PBEsol+SOC predicts that NbGa3 (I4/mmm) (+1.6% uniaxial strain along [001]) has a theoretical E_gap of 0.00 eV.

r2SCAN+rVV10 predicts that amorphous B65Al35 oxide (remark: a learned potential made the glass; this method failed its lab check; its conductivities tend to be low) has a 100 K thermal conductivity by the Allen-Feldman (AF) method of 0.342 W/m-K, a 150 K thermal conductivity by the Allen-Feldman (AF) method of 0.479 W/m-K, a 200 K thermal conductivity by the Allen-Feldman (AF) method of 0.585 W/m-K, a 250 K thermal conductivity by the Allen-Feldman (AF) method of 0.667 W/m-K, a 400 K thermal conductivity by the Allen-Feldman (AF) method of 0.827 W/m-K and a 500 K thermal conductivity by the Allen-Feldman (AF) method of 0.892 W/m-K.

r²SCAN gives orthorhombic Hf3CN2 (Immm) a mean Hf Bader volume of 11.0 Å^3, a mean C Bader volume of 13.5 Å^3 and a mean N Bader volume of 12.4 Å^3.

r²SCAN predicts that hexagonal Ti2CBi (P63/mmc) has a bulk modulus B of 124 GPa.

HSE06 with spin–orbit coupling predicts that the Hg0.625Cd0.375S0.125Se0.875/Zn0.625Mg0.375Se0.25Te0.75 heterojunction (substrate: GaSb(001)) has a conduction band offset Ec(Zn0.625Mg0.375Se0.25Te0.75) − Ec(Hg0.625Cd0.375S0.125Se0.875) of 1.840 eV, a valence band offset Ev(Hg0.625Cd0.375S0.125Se0.875) − Ev(Zn0.625Mg0.375Se0.25Te0.75) of -0.078 eV, a theoretical bandgap of Hg0.625Cd0.375S0.125Se0.875 of 0.367 eV and a theoretical bandgap of Zn0.625Mg0.375Se0.25Te0.75 of 2.128 eV.

r2SCAN+rVV10 gives CuAuAl2Te4 (I-4) (at 300 K) an a-axis lattice thermal conductivity of a single 100 nm grain of 0.93 W/m-K, a κL ∥ b (within one 100 nm grain) of 0.93 W/m-K and a c-axis κph within one 100 nm crystallite of 0.69 W/m-K.

r2SCAN+rVV10 predicts that the Cu6Sn5(001)/Si(100) interface (remark: this method failed a lab check: work of separation) has a W_sep of 1.89 J/m^2.

r²SCAN gives Y2ZrGe2 (P4/mbm) a magnetic moment per atom of 0.00 μ_B/atom.

r²SCAN gives the point defect Va_Ga⁰ in triclinic ordered In0.5Ga1.5O3 (P-1) (site 2i at 0.11 0.17 0.71, Ga-rich) a formation enthalpy of 9.22 eV.

r2SCAN+rVV10 with HSE06 band edges gives the point defect F_Te in monoclinic Al2Ag2Te3Se (C2) (site 2a at 0 0.71 0, in the growth that favours it most) a formation energy at the VBM for charge state +1 of 1.28 eV and a formation energy at the VBM for charge state -1 of 3.42 eV.

GW (G0W0@r2SCAN) predicts that tetragonal strontium hafnate (I4/mcm) has a theoretical smallest valence-to-conduction band separation at the same k-point of 6.47 eV, a quasiparticle weight at the valence band maximum of 0.77, a quasi-particle pole strength at the conduction band bottom of 0.83, a theoretical band gap with SOC of 6.30 eV and a theoretical smallest same-k valence-to-conduction gap with SOC of 6.33 eV. In experiments on SrHfO3 (Pnma), the band gap is 6.1 eV (film, spectroscopic ellipsometry). In experiments on SrHfO3 (cubic perovskite, Pm-3m), the band gap is 6.1 eV.

r²SCAN predicts that monoclinic NiTi2Si2 (C2/m) has a N(EF) of 0.67 per eV per atom.

r2SCAN+rVV10 shifted to the HSE06 gap gives orthorhombic C12H17ClN3O6 (Fdd2) a n (E ∥ a, λ = 589 nm) of 1.91, a n (E ∥ b, λ = 589 nm) of 2.29 and a refractive index nc at 589 nm of 1.84.

rev-vdW-DF2 gives α-tantalum hemicarbide a volume per atom of 13.7 Å³/atom. As measured, Ta2C (P-3m1) has a volume of 13.77 Å³/atom (293 K, diffraction).

r²SCAN gives skutterudite iridium triphosphide a Bader partial charge averaged over Ir sites of -0.08 e and a Bader partial charge averaged over P sites of 0.03 e.

PET-OMat-S (machine-learned potential) predicts that Cs2Li2SSe (P4mm) has a lowest zone-center optical phonon frequency (negative if imaginary) of 53.83 cm^-1, an average lattice thermal conductivity at 300 K of 0.883 W/m-K, an in-plane (⊥ c) lattice thermal conductivity at 300 K of 1.102 W/m-K, a c-axis lattice thermal conductivity at 300 K of 0.444 W/m-K and a lattice thermal conductivity (κxx + κyy + κzz)/3 at 300 K with one isotope per element of 0.886 W/m-K.

HSE06 with spin–orbit coupling gives electrons in CoP3 (Im-3) a (PF/τ)_max (300 K, abs(S) ≥ 100 μV/K) of 8.9 ×10¹⁰ W/(m K² s).

r2SCAN+rVV10 predicts that triclinic C5H10N10O2 (P-1) has an energy above hull (E_hull) of 462 meV/atom, an E_coh of 4.21 eV atom⁻¹ and a density ρ of 1.50 g/cm^3.

HSE gives rhombohedral ordered CdS0.4Se0.6 (R3m) (+1% biaxial strain in the (0001) plane) a volume per atom of 27.9 Å³/atom.

r²SCAN predicts that TiTa6Ru2 (C2/m) has a bare Drude plasma energy of 4.88 eV, an unscreened plasma energy (minimum over polarisation directions) of 4.16 eV, a lowest-energy plasmon of 15.54 eV, an absorptance averaged over the solar spectrum in the opaque limit of 37 %, a visible light transmittance of a 10 nm film of 14 % and a spectral width of the hyperbolic regime of 0.00 eV.

r²SCAN gives monoclinic Y4Ge2SeS (P2/m) a real relative permittivity (n² − k²) at 633 nm of 4.7 and an imaginary part of the dielectric function at 633 nm of 10.

HSE06 with spin–orbit coupling predicts that holes in Sr3Al2O6 (I4/mmm) has a thermopower at 600 K for a doping level of 1e+18 cm⁻³ of 637 μV/K, a thermopower at 600 K for a doping level of 1e+19 cm⁻³ of 439 μV/K, a thermopower at 600 K for a doping level of 1e+20 cm⁻³ of 246 μV/K and a thermopower at 600 K for a doping level of 1e+21 cm⁻³ of 89 μV/K.

r2SCAN+rVV10 shifted to the HSE06 gap gives triclinic C10H13ClN6O3 (P-1) a refractive index n (λ → ∞) of 1.72, a high-frequency dielectric constant ε∞ of 2.96, a refractive index at 589 nm of 1.76, a Δn (long-wavelength limit) of 0.228, a Δn at 589 nm of 0.266 and a V-number of 28.

r²SCAN gives LaAu2Al3 (C2/m) a plasma frequency of 3.62 eV, an rms band velocity at the Fermi level of 5.60 ×10⁵ m/s, a ρ0 × λ of 22.5 ×10⁻¹⁶ Ω m², a lowest free-carrier plasma energy of 2.57 eV, a largest principal value of ωp of 4.95 eV and a product of resistivity and electron mean free path along the most favourable axis of 12.7 ×10⁻¹⁶ Ω m².